First-principles data

[r²SCAN+U] CuNi4O8 (copper nickel oxide) (space group No. 8): density = 5.72 g/cm³
[r²SCAN+U] MnVO(PO4) (space group No. 15): largest altermagnetic splitting = 0.33 eV, mean altermagnetic splitting = 0.056 eV
[GGA-PBE] WCoP (tungsten cobalt phosphide) (space group No. 62): density = 12.41 g/cm³, energy above competing phases = -24 meV/atom, cohesive energy = 6.08 eV/atom, states at Fermi level = 0.43 per eV per atom
[r²SCAN] CaYRh (space group Pnma): magnetic moment = 0.0 μB per atom
[r²SCAN+rVV10] 2H delafossite YCuO2: density = 5.04 g/cm³, energy above competing phases = 35 meV/atom, cohesive energy = 6.14 eV/atom
[vdW-DF-cx] B2 CoAl, P = 5 GPa: volume = 11 Å³ per atom
[PBEsol+DMFT at 600 K] AgCoF3 (silver cobalt fluoride) (space group No. 167), double counting: following, kelvin: 600: magnetic ions' share of the states at the poorer edge of the gap by DMFT, taken as 0 if there is no gap or a wide band sets it = 0.0 %
[r²SCAN] FeAsSe (space group P213): formation energy = -0.2 eV per atom
[r²SCAN+rVV10] BaTiF6 (barium titanium fluoride) (space group No. 166): calculated band gap = 5.0 eV
[LDA] B2 ScAg: volume = 19 Å³ per atom; vs experiment: volume 19.86 Å³/atom (diffraction)
[r²SCAN] Fe2Se3 (iron selenide) (space group No. 9): largest atomic moment = 3.43 μB, magnetisation = 0.00 T, lead of parallel spins over the best other order = -489.9 meV per magnetic atom
[r²SCAN linear response, mean field] Mn2Co2RhSb (manganese cobalt rhodium antimonide) (space group No. 164), transition: Curie: mean-field Curie temperature by linear response = 1334 K